HfZrRu (I4mm)
functional: r2SCAN meta-GGA
average Bader charge of Hf: 0.79 e
average Bader charge of Zr: 0.97 e
average Bader charge of Ru: -1.68 e

orthorhombic BiYSrBaO6 (P222, orthorhombic)
functional: r2SCAN + spin-orbit coupling
band gap Eg including spin-orbit coupling (r2SCAN): 2.71 eV

cubic Sr2NF (Fd-3m, cubic), (001) slab, film thickness 7.9 Å
functional: vdW-DF2
conduction band minimum below the vacuum level: 2.51 eV

Sr2Bi2Ti2OF2 (I4/mmm), dilute Al solute
functional: r2SCAN meta-GGA
remark: it replaces O; with a chemical potential of -5.67 eV for the replaced atom
impurity solution energy relative to its pure element: 0.81 eV

orthorhombic cesium holmium mercury telluride (CsHoHgTe3) (Cmcm, orthorhombic)
functional: r2SCAN+rVV10
heat of formation: -1.18 eV per atom

tetragonal BiBa5SbO2 (P4/mmm, tetragonal), electrons
functional: HSE06 + spin-orbit coupling
Seebeck coefficient α for a doping density of 1e+18/cm³ at room temperature: -328 μV K⁻¹
Seebeck coefficient α for a doping density of 1e+19/cm³ at room temperature: -150 μV K⁻¹
Seebeck coefficient α for a doping density of 1e+20/cm³ at room temperature: -45 μV K⁻¹

Ta2Ru2SiGe (Pm)
functional: MACE-MPA-0 (machine-learned potential)
volume per atom: 15.4 Å³ per atom

hexagonal cadmium sulfide (CdS) (P6_3mc, hexagonal)
functional: r2SCAN+rVV10 and r2SCAN
frequency of the most intense Raman mode: 243 cm^-1
percentage share of the strongest Raman line in the spectrum's area: 42
Raman efficiency of the strongest peak: 65 ×10⁻⁹ per cm per sr
total Raman scattering efficiency S: 160 ×10⁻⁹ per cm per sr
average electronic dielectric constant: 5.44
observed: CdS (wurtzite, P63mc): electronic permittivity = 5.31

CsIn(HPO4)2 (P-1)
functional: r2SCAN meta-GGA
conduction-band Fröhlich electron–phonon coupling constant: 3.66
polaron binding energy E_pol (electron): 157 meV
polaronic electron mass: 1.2 m₀
hole Fröhlich coupling constant: 17.4
⟨ħω_LO⟩: 41 meV

CaTiO3 (R-3c)
functional: r2SCAN meta-GGA
average Bader charge of Ca: 1.61 e
average Bader charge of Ti: 2.35 e
average Bader charge of O: -1.32 e

hexagonal lanthanum manganese gallium sulfide (La3MnGaS7) (P6_3, hexagonal), T = 600 K
functional: r2SCAN meta-GGA
phonon frequency at which cumulative κ_lat reaches 50% of the total: 35 cm^-1
phonon frequency at which cumulative κ_lat reaches 90% of the total: 79 cm^-1

tetragonal iron platinum phosphide (FePtP) (P4/nmm, tetragonal)
functional: r2SCAN meta-GGA
rigidity modulus: 37.0 GPa
modulus of elasticity: 102 GPa
Poisson coefficient: 0.39
mass per unit volume: 11.9 g/cm³
bulk modulus B: 150 GPa
universal anisotropy index (5G_V/GR + KV/KR − 6): 4.6

tetragonal Ru2YGeP (I4mm, tetragonal)
functional: r2SCAN meta-GGA
ratio of absorption cross-section to particle volume for a small sphere suspended in water at wavelengths of 400 to 700 nm: 16 μm²/μm³
ratio of absorption cross-section to particle volume for a small sphere suspended in water at wavelengths of 700 to 1350 nm: 7.5 μm²/μm³

trigonal calcium osmium oxide (Ca2Os2O7) (P3_121, trigonal)
functional: HSE06 hybrid DFT
calculated minimum direct band gap: 0.95 eV
observed: Ca2Os2O7 (weberite, orthorhombic, Imma): band gap = 0.24 eV (20 K, optical reflectance)

tetragonal Nb-Fe-In compound Nb2FeIn (P4/mmm, tetragonal)
functional: r2SCAN meta-GGA
interband ε2 at 3 eV: 23
interband ε2 at 5 eV: 13

Sr3CaPd (Cm)
functional: r2SCAN meta-GGA
electron occupation of the 4d subshell per palladium atom: 9.7
mean energy of the filled palladium 4d states measured from the Fermi level: -2.86 eV